Benchmark for dolomite CaMgC2O6 (R-3)

Heat capacity at 300 K. Calculations give 157.5 J/(K mol CaMgC2O6) with DFT (PBEsol) and 158.1 J/(K mol CaMgC2O6) with PET-OMAD-S (machine-learned potential). Measurements give 157.53 J/(mol K) (heat capacity, dolomite, single crystal, 298 K), 157.5 J/(mol K) (heat capacity, 298.15 K, evaluated compilation), 157.7 J/(mol K) (heat capacity, dolomite, powder, 297.89 K) and 159 J/(mol K) (heat capacity, dolomite, 291 to 320 K, mean over range).

Formation energy. Calculations give -2.191 eV/atom with BEEF-vdW, with its ensemble's spread, -2.191 eV/atom with BEEF-vdW, -2.294 eV/atom with rev-vdW-DF2, -2.357 eV/atom with r²SCAN+D3, -2.247 eV/atom with PBE0, -2.35 eV/atom with RPA, on the r²SCAN structure, -2.328 eV/atom with DFT (r2SCAN), -2.154 eV/atom with PET-OMat (a learned potential that was trained on PBE), at its own relaxed structure and not DFT's, -2.239 eV/atom with hybrid DFT (HSE06), -2.366 eV/atom with r²SCAN+D4, -2.475 eV/atom with DFT-LDA, -2.242 eV/atom with DFT (PBEsol), -2.156 eV/atom with DFT (PBE) and -2.307 eV/atom with optB86b-vdW. Experiment gives -2326.3 kJ/mol, or -2.411 eV/atom (formation enthalpy, dolomite, 298 K).

Transverse speed of sound. Calculations give 4.07 km/s with DFT (r2SCAN), 3.99 km/s with DFT (PBEsol) and 3.93 km/s with PET-OMAD-S (machine-learned potential). Experiment gives 4.12 km/s (dolomite).

Static dielectric constant. Calculations give 7.88 with PBE+D3, 8.1 with DFT (PBE), 7.4 with hybrid DFT (HSE06), 7.799 with DFT (PBEsol), 8.02 with BLYP, 7.41 with PBE0, 7.06 with r²SCAN0, 7.43 with r²SCAN+rVV10, 7.43 with r²SCAN+D3, 7.47 with DFT (r2SCAN), 7.68 with DFT-LDA, 7.29 with r²SCANh, 7.41 with B3LYP and 7.419 with r²SCAN+D3(BJ). Experiment gives 6.8 (dolomite, mean value for natural mineral).

Lattice thermal conductivity at 300 K. Calculations give 7.18 W/(m K) with Boltzmann equation in r²SCAN, 6.75 W/(m K) with Boltzmann equation in PET-MAD, on a structure that the potential relaxed and DFT didn't, by the Boltzmann equation in a learned potential, 7.016 W/(m K) with PET-MAD-S 1.6 (machine-learned potential), 6.839 W/(m K) with DFT (PBEsol), 7.2 W/(m K) with DFT (r2SCAN), 6.96 W/(m K) with Boltzmann equation in the hybrid HSE06, by the Boltzmann equation in HSE06, 6.112 W/(m K) with PET-OMat-S (machine-learned potential), 5.894 W/(m K) with PET-OMAD-S (machine-learned potential) and 7.42 W/(m K) with Boltzmann equation in r²SCAN+rVV10. Measurements give 5.3 W/(m K) (thermal conductivity, dolomite, at Earth-surface temperature).

Highest zone-center phonon (calculated without LO-TO splitting). Calculations give 1540 cm⁻¹ with HISS, 1459 cm⁻¹ with r²SCAN+D3(BJ), 1492 cm⁻¹ with hybrid DFT (HSE06), 1415 cm⁻¹ with PET-OMat-S (machine-learned potential), 1426 cm⁻¹ with PET-OMAD-S (machine-learned potential), 1441 cm⁻¹ with DFT (PBEsol) and 1453 cm⁻¹ with DFT (r2SCAN). Measurements give 1441 cm⁻¹ (295 K, Raman).